Calculated properties

DFT-r2SCAN gives Sr2ClF3 in Pn-3m a calculated band gap of 6.6 eV. HSE06@PBE predicts that AlB2N3 in Cmc2_1 has a calculated band gap of 6.3 eV. HSEsol gives a sheet of Pb2SSe a calculated band gap of 1.8 eV. DFT-HSE06 gives KAgRe2O8 in I-4 a calculated least direct gap of 4.19 eV. PBEsol predicts that SiO2: α-quartz with 1 Al and 1 H added, and 2 O and 1 Si removed, in charge state +2, structure de08b8 has an energy from the start of -1.67 eV. GW (G₀W₀@r2SCAN) predicts that RbYSe2 in R-3m has a calculated band gap of 3.5 eV. r2SCAN+rVV10 gives NbS2ICl in C2/m a net magnetic moment of 0.0 μB per atom. r2SCAN+rVV10 predicts that NaTaO2 in P-6m2 has a net magnetic moment of 0.0 μB per atom. HISS predicts that Ca3(BH4)3As in P-43m has a calculated band gap by HISS of 2.70 eV and a calculated excess of the least direct gap over the band gap by HISS of 0.00 eV. DFT-r2SCAN gives ZnBeSe2 in I-42d a change of the mean refractive index with pressure of 1.33 10⁻³ per GPa, a largest stress-optic coefficient of 14.9 per TPa and a largest acousto-optic figure of merit for longitudinal sound of 1.61 10⁻¹⁵ s³/kg. In experiments on TiSi2 (Fddd), the density is 4 g/cm³ (orthorhombic). DFT-r2SCAN predicts that C54-TiSi2 has a density of 4.12 g/cm³, a cohesive energy of 5.20 eV/atom and a states at Fermi level of 0.352 per eV per atom. r2SCAN, of the electrons alone, at long wavelengths predicts that K2AgNbO4 in Amm2 has a refractive index of 2.118 and a birefringence of 0.242. PBE+D3 predicts that Ag2CuIn in I-4m2 (cell parameters taken from Ag2CuAl) (remark: doubtful) has a mean Fermi velocity of 11.24 10⁵ m/s. DFT-r2SCAN gives Cu2GaBSe4 in I-4 a density of 5.63 g/cm³, an energy above competing phases of 36 meV/atom and a cohesive energy of 3.74 eV/atom. spin-polarised PBEsol predicts that Ir/Co2/Os1/Ag2 at +0.5% strain has a work function of 4.76 eV and a cap's work of separation of 6.26 J/m². When unstrained Sr2TiO4 (I4/mmm) is measured, a = 3.884, c = 12.6 Å (diffraction) and the density is 4.7 g/cm³. DFT-PBEsol predicts that Ruddlesden-Popper Sr2TiO4 in I4/mmm (-3% (001) biaxial strain) has a lattice constant a of 3.760 Å, a lattice constant c of 12.78 Å, a density of 5.278 g/cm³, a mean distance to the nearest neighbour of 2.094 Å, a shortest distance from Ti to its first shell of neighbours of 1.880 Å and a longest distance from Ti to its first shell of neighbours of 2.023 Å.